DFT results

Formula & Symmetry & System & measured & Theory & Remark & Result \\
\hline
tetragonal LuOs2Ge2 (lutetium osmium germanide) & I4/mmm & - & - & MGGAC & - & calculated band gap 0.0 eV \\
tetragonal Cs3TcF7 (cesium technetium fluoride) & P4/mbm & - & - & HSE06 hybrid DFT & - & calculated band gap 4.5 eV \\
chalcopyrite AgInSe2 & I-42d & - & a = 6.1, c = 11.7 Å (chalcopyrite, x-ray diffraction) & MS2 & - & lattice constant a 6.119 Å; lattice constant c 11.866 Å \\
tetragonal Ni6InSb (nickel indium antimonide) & P4/mmm & - & - & DFT (PBEsol) & - & density of states within about 0.2 eV of the Fermi level 0.703 states/eV per atom \\
monoclinic CoAcAsO6 & C2 & - & - & r2SCAN+U & - & mean Bader charge (Co) 1.69 e; mean Bader charge (Ac) 2.43 e; mean Bader charge (As) 2.87 e; mean Bader charge (O) -1.17 e \\
CaFe2O4-type In2SrO4 & - & F dopant on an O site (F_O), Wyckoff position 4c at (0.48, 0.25, 0.28), growth conditions giving the defect its lowest formation energy & - & r2SCAN with HSE06 band edges & further charges may be stable & formation energy with Fermi level at valence band top (charge +1) -2.16 eV; formation energy with Fermi level at valence band top (charge 0) 1.28 eV \\
tetragonal V5MoAl2 intermetallic & P-4m2 & - & - & r2SCAN meta-GGA & - & interband ε2 (0.5 eV) 100; interband ε2 (0.75 eV) 57; interband ε2 (1 eV) 48; interband ε2 (1.25 eV) 39; interband ε2 (1.5 eV) 38; interband ε2 (2 eV) 30 \\
cubic TiV3N4 (titanium vanadium nitride) & Pm-3m & - & - & r2SCAN meta-GGA & doubtful: the cell and its end members may not have kept one structure & energy of mixing from TiN and VN in the Fm-3m structure 1.152 meV/atom \\
trigonal Ca3P2 (calcium phosphide) & P-3m1 & - & Ca3P2 (tetragonal): density = 2.51 g/cm³ (288 K) & r2SCAN+rVV10 & - & energy above hull 12 meV/atom; cohesive energy 4.07 eV/atom; density 2.31 g/cm³ \\
monoclinic In2Se3 (indium selenide) & Cc & - & - & HSE06 with spin–orbit coupling & - & undoped conductivity over relaxation time (900 K) 0.00073 ×10¹⁸ per Ω m s \\
tetragonal Sr2YCo3O8 (strontium yttrium cobalt oxide) & I4/mcm & - & - & PBE+U & - & magnetic moment 0.0 μB per atom \\
rhombohedral CsSbS2 & R3m & - & - & DFT-LDA & - & electron effective mass 0.21 electron masses \\
monoclinic ScSb3S6 & P2_1/m & - & - & r2SCAN+rVV10 & - & mean phonon frequency (Sc) 183 cm-1; mean phonon frequency (Sb) 109 cm-1; mean phonon frequency (S) 224 cm-1 \\
tetragonal NiSb2O4 & P4_2/mbc & - & - & HSE06 hybrid DFT & - & sizes of the largest moments within atomic spheres (Ni) 1.72 μB \\
monoclinic Y2Rh2Zn intermetallic & C2/c & - & - & r2SCAN meta-GGA & - & states at the Fermi level 0.51 per eV per atom \\
monoclinic PdGe14Si17 & Pm & - & - & r2SCAN meta-GGA & - & formation energy 0.0 eV per atom \\